Computed values

NiPtCu2 (space group I4/mmm) was studied in PBEsol, where its density ρ equals 13.08 g/cm3, its mean nearest-neighbour (NN) spacing equals 2.568 angstrom, its lattice parameter a equals 3.632 angstrom, its lattice parameter c equals 7.330 angstrom and its mean distance d_avg of the 12 nearest atoms from the Pt site equals 2.576 angstrom.

An ultrathin sheet of ordered Hf0.5Zr0.5S2 (space group P2/m) (thickness of 2 layers) was studied in SevenNet-l3i5+D3(BJ) (machine-learned potential), where its cleavage energy Ecl equals 0.4 J/m².

Within r2SCAN, U7Si2P (space group Cm) is found to have a ΔEf of -0.4 eV atom⁻¹.

Within PBE+D3(BJ), an ultrathin sheet of Bi4SSeTe4 (space group C2/m) (number of layers: 1) is found to have a cleavage energy Ecl of 0.4 J/m².

BiTeI (space group P-3m1) was studied in optB86b-vdW, where its density ρ equals 6.72 g/cm3. Experiment gives BiTeI (P3m1) a density of 6.91 g/cm³ (experimental density).

Within r2SCAN, NiAg3 (space group P-6m2) is found to have an electronic density of states near the Fermi level (within about 0.2 eV) of 0.509 states/eV per atom, an average Fermi velocity of 6.201 10⁵ m/s, a DOS spin polarization near EF of -40.65 %, a direction-averaged ωp of 6.894 eV, a basal-plane Drude plasma energy ħω_p of 7.143 eV and a c-axis Drude plasma frequency of 6.367 eV.

Within PBEsol, c-BP (under uniaxial strain of +2% in the [111] direction) is found to have a computed lowest direct bandgap of 3.029 eV. Experiment gives BP (F-43m) a smallest direct gap of 4.25 eV (film, photo- and electroreflectance).

Within r2SCAN, LiTlCl2 (space group Cmcm) is found to have a bulk elastic modulus of 24 GPa.

Within r2SCAN+rVV10, Sr3SnS4 (space group Pm-3m) is found to have a highest hole effective mass in any crystal direction of 0.08 m0, a VB1–VB2 splitting at the VBM of 2.51 eV, a smallest splitting between the lowest and next conduction bands near the conduction band minimum of 0.00 eV, a minimum splitting between the top two valence bands near the VBM of 2.42 eV and a larger of the average electron and hole effective masses of 0.24 m0.

RbSrCl3 (space group Pnma) was studied in r2SCAN+rVV10, where its density ρ equals 2.84 g/cm3, its energy relative to competing phases equals 33 meV atom⁻¹ and its crystal binding energy relative to isolated atoms equals 4.00 eV atom⁻¹.

Sc4N3H (space group R-3m) was studied in r2SCAN, where its computed bandgap energy equals 0.0 eV.

Within PBE, Mg2OTe (space group Pna21) is found to have a ΔEf of -1.7 eV atom⁻¹.